fluorite CdF2, -2.25% strain applied along the [111] axis
functional: DFT (r2SCAN)
remark: without LO-TO splitting
highest zone-center phonon: 318 cm-1
measured: unstrained CdF2 (Fm-3m): highest zone-centre phonon = 315 cm⁻¹ (300 K, Raman scattering)

Hf2Se3S3 (space group Pm)
functional: hybrid DFT (HSE06)
calculated band gap: 1.3 eV

K2TlSnBr6 (space group P21/c)
functional: r2SCAN+rVV10
states at the Fermi level per eV per atom of its element (Tl 6s): 0.034
states at the Fermi level per eV per atom of its element (Tl 6p): 0.067
states at the Fermi level per eV per atom of its element (Sn 5s): 0.56
states at the Fermi level per eV per atom of its element (Sn 5p): 0.005
states at the Fermi level per eV per atom of its element (Br 4p): 0.16

zircon GdVO4, calcium on the gadolinium site (Ca_Gd), on 1 of 6 sublattice sites
functional: DFT-PBEsol
lattice constant a: 7.186 Å
lattice constant c: 6.307 Å
mean distance from the doped site to its 8 nearest neighbours: 2.427 Å
change in volume per atom: 0.200 %

LaGdN2 (space group R-3m)
functional: DFT (r2SCAN)
nearest neighbours (Gd–N): 2.53 Å
nearest neighbours (La–N): 2.61 Å

Sc8CuC4 (space group I4/m)
functional: DFT (r2SCAN)
plasma frequency: 1.73 eV
rms Fermi velocity: 2.05 ×10⁵ m/s
resistivity times mean free path: 37.4 ×10⁻¹⁶ Ω m²
lowest plasma frequency: 0.84 eV
highest plasma frequency: 2.76 eV
resistivity times mean free path along best axis: 16.0 ×10⁻¹⁶ Ω m²

Co3Si (space group Cmcm)
functional: DFT (r2SCAN)
magnetisation: 0.95 T
spin polarisation at Fermi level: -3 %

Y3Cu8Zn (space group R3m)
functional: DFT (r2SCAN)
absorption of a small sphere in water (400 to 700 nm): 20 μm²/μm³
absorption of a small sphere in water (700 to 1350 nm): 5.1 μm²/μm³

Zr6MoZn (space group I4/mmm)
functional: DFT (r2SCAN)
nearest neighbours (Zr–Mo): 2.88 Å
nearest neighbours (Zr–Zn): 2.88 Å
nearest neighbours (Zr–Zr): 3.14 Å

monolayer Sb2Te3 on Co(0001)
functional: r2SCAN+rVV10
unrelaxed work of separation: 1.39 J/m²
spacing: 2.26 Å
work function of the contact: 5.09 eV
change of vacuum level on adding the sheet: -0.800 eV

NiCu3 (space group P-6m2)
functional: DFT (r2SCAN)
mean Bader basin volume (Ni): 11.2 Å³
mean Bader basin volume (Cu): 11.1 Å³

Nd2N (space group R-3m)
functional: DFT (r2SCAN)
density: 6.84 g/cm³
energy above competing phases: 42 meV/atom
states at Fermi level: 0.37 per eV per atom

Be2SnSiAs4 (space group I-4), p-type transport
functional: HSE06 + spin-orbit coupling
Seebeck coefficient at 600 K (doping 1e+18 per cm³): 516 μV/K
Seebeck coefficient at 600 K (doping 1e+19 per cm³): 326 μV/K
Seebeck coefficient at 600 K (doping 1e+20 per cm³): 170 μV/K
Seebeck coefficient at 600 K (doping 1e+21 per cm³): 68 μV/K

AuAgBr5 (space group C2/m)
functional: SG4
remark: doubtful: the cells may differ in a second way, such as a distortion that only some of them made, so their differences needn't come from the stated change
density of states within about 0.2 eV of the Fermi level: 0.381 states/eV per atom

MgCdZn2Te4 (space group Amm2)
functional: MACE-MPA-0 (machine-learned potential)
lowest optical phonon at the zone centre (negative if imaginary): 31.90 cm⁻¹

Ca2Ir2In3Al (space group Cm)
functional: DFT (r2SCAN)
electrons per atom (filled shells, Al 3p): 2.2
band centre from the Fermi level (filled shells, Al 3p): -3.05 eV

stannite Cu2ZnSiS4 (space group I-42m), at 600 K
functional: DFT (r2SCAN)
lattice thermal conductivity (a): 3.5 W/(m K)
lattice thermal conductivity (b): 3.5 W/(m K)
lattice thermal conductivity (c): 3.1 W/(m K)

LaYbS3 (space group Pnma), at 600 kelvin
functional: DFT (r2SCAN)
lattice thermal conductivity within one 100 nm grain (a): 0.87 W/(m K)
lattice thermal conductivity within one 100 nm grain (b): 0.69 W/(m K)
lattice thermal conductivity within one 100 nm grain (c): 0.65 W/(m K)

Ti4C2As (space group Cmcm)
functional: DFT (r2SCAN)
reflectance (450 nm): 45 %
reflectance (550 nm): 45 %
reflectance (633 nm): 44 %
reflectance (650 nm): 45 %

Ca5Rh2Au (space group I4/mcm)
functional: DFT (r2SCAN)
elastic constant (C11): 70.3 GPa
elastic constant (C12): 32.7 GPa
elastic constant (C13): 32.8 GPa
elastic constant (C33): 45.0 GPa
elastic constant (C44): 18.7 GPa
elastic constant (C66): 24.5 GPa

ScCo2RuB (space group P4/mmm)
functional: DFT (r2SCAN)
mean interband ε2 from 800 to 2500 nm: 24

SrCd3(CO3)4 (space group R32)
functional: r2SCAN shifted to the HSE06 gap
onset of direct absorption at 1 per μm: 6.05 eV
calculated onset above band gap: 0.98 eV
onset of direct absorption at 10 per μm: 6.92 eV
direct absorption at 589 nm: 0.00 per μm
efficiency of an ideal solar cell 0.5 μm thick by direct absorption: 0.0 %

β-PbF2(111)/InSe(0001) [P-6m2] stack
functional: r2SCAN+rVV10 with HSE06 band edges
valence offset (film less substrate): -2.13 eV
conduction offset (film less substrate): 2.19 eV

LiSn(NH2)3 (space group P21/c)
functional: r2SCAN+rVV10
elastic constant (C44): 8.5 GPa
elastic constant (C55): 11.2 GPa
elastic constant (C66): 8.5 GPa
elastic constant (C15): -3.0 GPa
elastic constant (C25): -4.8 GPa
elastic constant (C35): -0.2 GPa